Computed values

In experiments on VN (B1, Fm-3m), the Sommerfeld coefficient is 8.6 mJ/(mol K²) (low-temperature specific heat). At the PBEsol+DMFT level, WC-type vanadium(III) nitride (VN) shows an electronic specific-heat coefficient γ of 0.514 mJ/(mol K²).
At the DFT (r2SCAN) level, LaPdSi in P21/c, no. 14 shows a hull distance of 0.0 meV/atom, a cohesive energy of the solid of 5.23 eV atom⁻¹, an electronic DOS g(EF) of 0.39 per eV per atom, a bare electronic specific heat coefficient γ of 2.76 mJ/(mol K²) and a density ρ of 6.98 g/cm³.
According to DFT (r2SCAN), CaLu2O4 in Fd-3m has a constant-volume heat capacity at 50 K of 24.5 J/(mol K), a constant-volume heat capacity at 100 K of 61.6 J/(mol K), a constant-volume heat capacity at 200 K of 116.9 J/(mol K), a constant-volume heat capacity at 298 K of 142.8 J/(mol K), a constant-volume heat capacity at 600 K of 165.2 J/(mol K) and a constant-volume heat capacity at 1000 K of 171.5 J/(mol K).
According to DFT (r2SCAN), IrLa6Mg23 in Fm-3m, no. 225 has a hull distance of 0.0 meV/atom, a cohesive energy of the solid of 2.52 eV atom⁻¹, an electronic DOS g(EF) of 0.86 per eV per atom, a bare electronic specific heat coefficient γ of 60.9 mJ/(mol K²), a density ρ of 3.35 g/cm³ and a formation enthalpy with spin-orbit coupling of -0.181 eV atom⁻¹.
In the lab, Au2S (cubic, Pn-3m) shows a density of 11 g/cm³ (298 K). At the r²SCAN+rVV10 level, digold sulfide (Au2S) in P4/nmm, no. 129 shows a hull distance of 124 meV/atom, a cohesive energy of the solid of 3.50 eV atom⁻¹, an electronic DOS g(EF) of 0.006 per eV per atom, a bare electronic specific heat coefficient γ of 0.039 mJ/(mol K²), a density ρ of 10.49 g/cm³ and a formation enthalpy with spin-orbit coupling of 0.086 eV atom⁻¹.
At the PBEsol+DMFT level, GaNiPt2 in P4/mmm, no. 123 (applied [001]–[100] shear of +6.75%) shows an electronic specific-heat coefficient γ of 16.668 mJ/(mol K²).
At the DFT (r2SCAN) level, B2BaF2O6Zn3 in P-3, no. 147 shows an entropy of lattice vibrations at 50 K of 24 J/(mol K), an entropy of lattice vibrations at 100 K of 84 J/(mol K), an entropy of lattice vibrations at 200 K of 199 J/(mol K), an entropy of lattice vibrations at 298 K of 290 J/(mol K), an entropy of lattice vibrations at 600 K of 487 J/(mol K) and an entropy of lattice vibrations at 1000 K of 651 J/(mol K).
According to DFT (r2SCAN), B3Mo2 in Cmcm, no. 63 has a hull distance of 89 meV/atom, a cohesive energy of the solid of 6.36 eV atom⁻¹, an electronic DOS g(EF) of 0.39 per eV per atom, a bare electronic specific heat coefficient γ of 4.55 mJ/(mol K²) and a density ρ of 7.97 g/cm³.
At the PBEsol+DMFT level, MoV6 in P-1, no. 2 shows an electronic specific-heat coefficient γ of 32.592 mJ/(mol K²).
At the DFT (r2SCAN) level, NiPd2 in Pnma, no. 62 shows a hull distance of 27 meV/atom, a cohesive energy of the solid of 4.28 eV atom⁻¹, an electronic DOS g(EF) of 0.71 per eV per atom, a bare electronic specific heat coefficient γ of 5.04 mJ/(mol K²) and a density ρ of 10.91 g/cm³.
According to DFT (r2SCAN), Ca6InO8 in Fm-3m, no. 225 has an entropy of lattice vibrations at 50 K of 10 J/(mol K), an entropy of lattice vibrations at 100 K of 61 J/(mol K), an entropy of lattice vibrations at 200 K of 198 J/(mol K), an entropy of lattice vibrations at 298 K of 314 J/(mol K), an entropy of lattice vibrations at 600 K of 552 J/(mol K) and an entropy of lattice vibrations at 1000 K of 738 J/(mol K).
According to PBEsol+DMFT, MoN4W3 in Fdd2, no. 43 has an electronic specific-heat coefficient γ of 9.880 mJ/(mol K²).
At the DFT (r2SCAN) level, Pt4Sb3Sr2Zn in P-4m2, no. 115 shows a hull distance of 15 meV/atom, a cohesive energy of the solid of 4.40 eV atom⁻¹, an electronic DOS g(EF) of 0.38 per eV per atom, a bare electronic specific heat coefficient γ of 9.0 mJ/(mol K²), a density ρ of 10.3 g/cm³ and a formation enthalpy with spin-orbit coupling of -0.830 eV atom⁻¹.
According to DFT (r2SCAN), MnRu3 in Pmmn, no. 59 has a hull distance of 49 meV/atom, a cohesive energy of the solid of 5.54 eV atom⁻¹, an electronic DOS g(EF) of 0.78 per eV per atom, a bare electronic specific heat coefficient γ of 7.40 mJ/(mol K²) and a density ρ of 11.09 g/cm³.
According to DFT (r2SCAN), Pd3Rh2V3 in Immm, no. 71 has a hull distance of 81 meV/atom, a cohesive energy of the solid of 4.94 eV atom⁻¹, an electronic DOS g(EF) of 0.77 per eV per atom, a bare electronic specific heat coefficient γ of 14.48 mJ/(mol K²) and a density ρ of 9.92 g/cm³.
According to DFT (r2SCAN), Pt2NiGe in P4/mmm has a hull distance of 61 meV/atom, a cohesive energy of the solid of 5.24 eV atom⁻¹, an electronic DOS g(EF) of 0.25 per eV per atom, a bare electronic specific heat coefficient γ of 2.40 mJ/(mol K²), a density ρ of 15.61 g/cm³ and a formation enthalpy with spin-orbit coupling of -0.250 eV atom⁻¹.
At the r²SCAN+rVV10 level, HgLi3Sb4Sr2 in P-4m2, no. 115 shows a hull distance of 0.0 meV/atom, a cohesive energy of the solid of 2.87 eV atom⁻¹, an electronic DOS g(EF) of 0.08 per eV per atom, a bare electronic specific heat coefficient γ of 1.8 mJ/(mol K²), a density ρ of 5.83 g/cm³ and a formation enthalpy with spin-orbit coupling of -0.813 eV atom⁻¹.
At the r²SCAN+rVV10 level, amorphous Si58Al33Ti9 oxide (remark: a learned potential made the glass) shows a lattice vibrational entropy at 300 K of 1.74 k_B per atom and a zero-point energy (ZPE) of 97.7 meV/atom.
As measured, PbTe (Fm-3m) has a standard entropy of 110 J/(mol K) (altaite, 298.15 K). According to r²SCAN+rVV10, altaite (lead monotelluride) (PbTe) has an entropy of lattice vibrations at 50 K of 28.2 J/(mol K), an entropy of lattice vibrations at 100 K of 57.0 J/(mol K), an entropy of lattice vibrations at 200 K of 90.0 J/(mol K), an entropy of lattice vibrations at 298 K of 109.6 J/(mol K), an entropy of lattice vibrations at 600 K of 144.2 J/(mol K) and an entropy of lattice vibrations at 1000 K of 169.6 J/(mol K).
According to DFT (r2SCAN), glassy Fe57B22Ni14Si7 (remark: a learned potential made the glass) has a lattice vibrational entropy at 300 K of 2.85 k_B per atom and a zero-point energy (ZPE) of 51.7 meV/atom.
At the r²SCAN+rVV10 level, CoPtS4 in C2/m, no. 12 shows a hull distance of 73 meV/atom, a cohesive energy of the solid of 4.30 eV atom⁻¹, an electronic DOS g(EF) of 0.25 per eV per atom, a bare electronic specific heat coefficient γ of 3.48 mJ/(mol K²), a density ρ of 6.46 g/cm³ and a formation enthalpy with spin-orbit coupling of -0.402 eV atom⁻¹.
At the DFT (r2SCAN) level, AgAuP3 in C2/m, no. 12 shows a constant-volume heat capacity at 50 K of 40.0 J/(mol K), a constant-volume heat capacity at 100 K of 65.0 J/(mol K), a constant-volume heat capacity at 200 K of 96.5 J/(mol K), a constant-volume heat capacity at 298 K of 109.5 J/(mol K), a constant-volume heat capacity at 600 K of 120.5 J/(mol K) and a constant-volume heat capacity at 1000 K of 123.0 J/(mol K).
At the r²SCAN+rVV10 level, 36.7Ta2O5-30Al2O3-21.7HfO2-11.7SiO2 glass (mol%) (remark: a learned potential made the glass) shows a lattice vibrational entropy at 300 K of 2.18 k_B per atom and a zero-point energy (ZPE) of 79.5 meV/atom.
In the lab, AgBaBi (P63/mmc) shows a volume of 32.39 Å³/atom (diffraction). According to r²SCAN+rVV10, AgBaBi in P63/mmc, no. 194 has an equilibrium volume at 300 K of 33.13 Å³/atom, a density at 300 K of 7.59 g/cm³, a static bulk modulus B0 of 38 GPa, a bulk modulus (0 K) of 37 GPa, a bulk modulus (300 K) of 36 GPa and a Cp at 300 K of 75.0 J/(mol K).
According to a learned potential, harmonic, at constant volume, without any electrons' part, on a structure that the potential relaxed and DFT didn't, Ca10F63LaPd10 in P3, no. 143 has a constant-volume heat capacity CV at 298 K (MLIP, harmonic approximation) of 1697 J/(mol K).
At the DFT (r2SCAN) level, Hf2MgN4Ti in Imma, no. 74 shows a hull distance of 51 meV/atom, a cohesive energy of the solid of 6.55 eV atom⁻¹, an electronic DOS g(EF) of 0.27 per eV per atom, a bare electronic specific heat coefficient γ of 5.04 mJ/(mol K²), a density ρ of 9.34 g/cm³ and a formation enthalpy with spin-orbit coupling of -1.766 eV atom⁻¹.
At the PBEsol+DMFT level, NiRuW2 in P4/mmm, no. 123 shows an electronic specific-heat coefficient γ of 6.172 mJ/(mol K²).
At the DFT (r2SCAN) level, Ti2Zr in Cmcm, no. 63 shows a hull distance of 50 meV/atom, a cohesive energy of the solid of 4.97 eV atom⁻¹, an electronic DOS g(EF) of 1.13 per eV per atom, a bare electronic specific heat coefficient γ of 7.98 mJ/(mol K²) and a density ρ of 5.35 g/cm³.
At the DFT (r2SCAN) level, Ba2InMg16 in R3m, no. 160 shows a hull distance of 7 meV/atom, a cohesive energy of the solid of 1.88 eV atom⁻¹, an electronic DOS g(EF) of 0.45 per eV per atom, a bare electronic specific heat coefficient γ of 20.3 mJ/(mol K²) and a density ρ of 2.57 g/cm³.
According to DFT (r2SCAN), Hf2La3N6 in I4/mmm, no. 139 has a hull distance of 81 meV/atom, a cohesive energy of the solid of 6.44 eV atom⁻¹, an electronic DOS g(EF) of 0.24 per eV per atom, a bare electronic specific heat coefficient γ of 6.3 mJ/(mol K²), a density ρ of 8.09 g/cm³ and a formation enthalpy with spin-orbit coupling of -1.605 eV atom⁻¹.
According to DFT (r2SCAN), Al3Au2Ti3 in Pmmm, no. 47 has a hull distance of 12 meV/atom, a cohesive energy of the solid of 4.48 eV atom⁻¹, an electronic DOS g(EF) of 0.39 per eV per atom, a bare electronic specific heat coefficient γ of 7.36 mJ/(mol K²), a density ρ of 7.99 g/cm³ and a formation enthalpy with spin-orbit coupling of -0.545 eV atom⁻¹.
At the a learned potential, harmonic, on a structure that the potential relaxed and DFT didn't level, zinc pyrovanadate (Zn2V2O7) in P-1, no. 2 shows a MLIP ratio of the top to the bottom of the first phonon gap (1 if gapless) of 1.27, a zero-point vibrational energy (ZPVE) from a machine-learning interatomic potential of 71.5 meV/atom and a S_vib (298 K, MLIP) of 216 J/(mol K).